| Crystal | Symmetry | Case | Method | Remark | Result | experiment |
|---|---|---|---|---|---|---|
| Ca1 In4 La1 Y2 | R-3m, rhombohedral | - | r2SCAN | - | mean Bader basin volume (Ca) 15.1 Å³; mean Bader basin volume (La) 25.2 Å³; mean Bader basin volume (Y) 19.5 Å³; mean Bader basin volume (In) 36.5 Å³ | - |
| C₇H₅Cl₂NO | Cc, monoclinic | - | r²SCAN+rVV10 shifted to the HSE06 gap | - | refractive index at long wavelengths 1.80; electronic permittivity 3.23; refractive index at 589 nm 1.85; birefringence at long wavelengths 0.447; birefringence at 589 nm 0.495; Abbe number 21 | - |
| Br6 Li1 Pu1 Rb2 | P2₁/c, monoclinic | - | r²SCAN+rVV10 | - | nearest neighbours (Li–Br) 2.71 Å; nearest neighbours (Pu–Br) 2.85 Å; nearest neighbours (Rb–Br) 3.43 Å | - |
| (121) Fe4 Ni1 surface | I4/m, tetragonal | - | r2SCAN | - | surface energy 2.4 J/m² | - |
| HfO₂(010) (Pbca)/rhombohedral NdAlO₃(01-12) junction | - | - | r²SCAN+rVV10 | - | shortest distance across 1.99 Å | - |
| cubic diindium trioxide | - | interstitial H adjacent to an O-site vacancy | PBE0 | - | binding energy (positive if they attract) (v_O(+2) + H_i(+1) → v_O–H_i(+3)) -0.54 eV | - |
| P1 S2 Sc4 Se1 | P2/m, monoclinic | - | r2SCAN | - | shear modulus 61.4 GPa; Young's modulus 152 GPa; Poisson ratio 0.24; density 3.94 g/cm³; hydrostatic bulk modulus 97.8 GPa; universal anisotropy index 0.67 | - |
| Br6 Cs1 H1 Ru1 | P-1, triclinic | - | HSE06 | - | calculated band gap 1.5 eV | - |
| pyrite-type rhodium diselenide | Pa-3, cubic | - | r2SCAN | - | volume 18 Å³ per atom | volume = 17.84 Å³/atom (diffraction) |
| Sn2S3Te | P-3m1 | -0.5% biaxial strain in the (0001) plane | r²SCAN+D3(BJ) | without LO-TO splitting | highest zone-center phonon frequency 317 cm⁻¹ | - |
| C₂₂H₁₈O₈ | P-1, triclinic | - | r²SCAN + spin-orbit coupling | - | valence spin splitting 0.00 meV; valence spin splitting coefficient α 0.00 eV Å; conduction spin splitting 0.00 meV; conduction spin splitting coefficient α 0.00 eV Å | - |
| Ca4Pt2AgAu | R-3m | - | r2SCAN | - | states at the Fermi level per eV per atom of its element (Ca 3d) 0.53; states at the Fermi level per eV per atom of its element (Pt 5d) 0.12; states at the Fermi level per eV per atom of its element (Ag 4d) 0.021; states at the Fermi level per eV per atom of its element (Au 5d) 0.028 | - |
| Au5 Ga1 | Cmmm, orthorhombic | - | r2SCAN | - | unscreened plasma energy of free electrons 6.85 eV; least unscreened plasma energy over polarisations 6.25 eV; plasmonic quality −ε1/ε2 at 633 nm 1.2; sunlight absorbed by an opaque piece 26 %; daylight through a 10 nm film 35 %; width of hyperbolic range 0.00 eV | - |
| Ce2 O7 U2 | Fd-3m, cubic | - | r²SCAN+U | - | calculated band gap 0.0 eV | - |
| Mo3 S2 Se2 Te2 | Cm, monoclinic | - | HSE06 | - | calculated band gap 1.2 eV | - |
| Co1 Fe1 | P4mm, tetragonal | - | r2SCAN | - | absorption of a small sphere in water (400 to 700 nm) 14 μm²/μm³; absorption of a small sphere in water (700 to 1350 nm) 5.8 μm²/μm³ | - |
| antiperovskite Sr3SnO | Pm-3m | -0.8% uniaxial strain along [001] | AM05 | - | lowest optical phonon at the zone centre (negative if imaginary) 83.52 cm⁻¹ | - |
| Ce1 Li8 O6 | R-3, rhombohedral | - | HSE06, with r²SCAN's spin-orbit correction | - | calculated band gap in the photodiode 4.64 eV | - |
| orthorhombic CaMoO₃ | - | - | r²SCAN+U, by a search for non-collinear orders | - | net moment with spins free to turn 0.00 μB per formula unit | - |
| As5 Ge1 La6 | C2/m, monoclinic | - | r²SCAN+rVV10 | - | volume 30 Å³ per atom | - |
| Cu4ZrTe4 | I-42m | - | r²SCAN+rVV10 and r²SCAN | signs depend on the cell's orientation | piezoelectric stress coefficient (e14) 0.01 C/m²; piezoelectric stress coefficient (e36) -0.02 C/m² | - |
| CsSnF3 | Pnma | - | r2SCAN | - | distance to the next valence band 0.00 eV | - |
| Cl2 Cs2 F4 Hf1 | C2/m, monoclinic | - | PET-MAD-S 1.6 (machine-learned potential) | - | bulk modulus 15 GPa | - |
| C14H12O4 | P-1 | - | HSE06 | - | calculated band gap 3.4 eV | - |